Ca2FeNbO6 [No. 14]; r2SCAN+U; calculated least direct gap: 1.96 eV
B2 MgAg, +1.6% (110) biaxial strain; DFT (PBE); density of states within about 0.2 eV of the Fermi level: 0.290 states/eV per atom; mean Fermi velocity: 12.62 10⁵ m/s; Drude plasma energy (mean over directions): 8.366 eV; resistivity times mean free path, ρλ (mean over directions): 9.347 10⁻¹⁶ Ω m²; mean in-plane stress, positive in tension: 1.881 GPa
Bi2Sb2S3Te2Se [No. 8]; r2SCAN meta-GGA (remark: doubtful); hole mass (harmonic mean over directions): 0.407 m_e
Y2O3 [Pbcn]; r2SCAN meta-GGA; formation energy: -3.81 eV/atom; vs measured: Y2O3 (C): formation enthalpy = -3.9494 eV/atom (298 K)
ZrFe2Si2 [No. 139]; DFT (PBE); formation energy: -0.66 eV/atom
B1 lanthanum monosulphide; r2SCAN meta-GGA; elastic Debye temperature: 312.5 K; vs measured: Debye temperature = 276 K (calorimetric, low-temperature specific heat)
CsMgBr3 [P63/mmc]; HSE06 hybrid DFT; calculated least direct gap: 5.46 eV
LiTlSe [No. 129]; r2SCAN+rVV10; hole mass in the heaviest direction: 0.81 mₑ; holes' distance to the next band at their edge: 1.02 eV; electrons' least distance to the next band, among the states near their edge: 0.87 eV; holes' least distance to the next band, among the states near their edge: 0.52 eV; distance from the electrons' edge to the other spin's: 0.00 eV; distance from the holes' edge to the other spin's: 0.00 eV
LaNi2Rh2Sn [No. 65]; PBEsol, harmonic; lowest optical phonon at Γ (negative if imaginary) by PBEsol: 73 cm⁻¹; highest phonon at Γ without the LO shift by PBEsol: 285 cm⁻¹; lowest phonon among the waves that double the cell (negative if imaginary) by PBEsol: -62 cm⁻¹; most imaginary phonon (negative, or 0 if there is none) by PBEsol: -62 cm⁻¹; top of the phonon spectrum by PBEsol: 312 cm⁻¹
Ta2O5 [Cmmm], -3% uniaxial strain along [100]; DFT (PBE); mean electronic relative permittivity: 5.415; long-wavelength refractive index (mean over directions): 2.327; vs measured: unstrained Ta2O5 (phase not stated): electronic permittivity = 4.84 (refractive index squared), refractive index = 2.28 (at 400 nm)
TaSnS2Se2 [No. 6], ultrathin sheet, 2 ML; r2SCAN+D3(BJ); cleavage energy: 0.34 J/m2
Cs2Na2BaSb2 [No. 166]; r2SCAN+rVV10; volume: 39.3 Å³/atom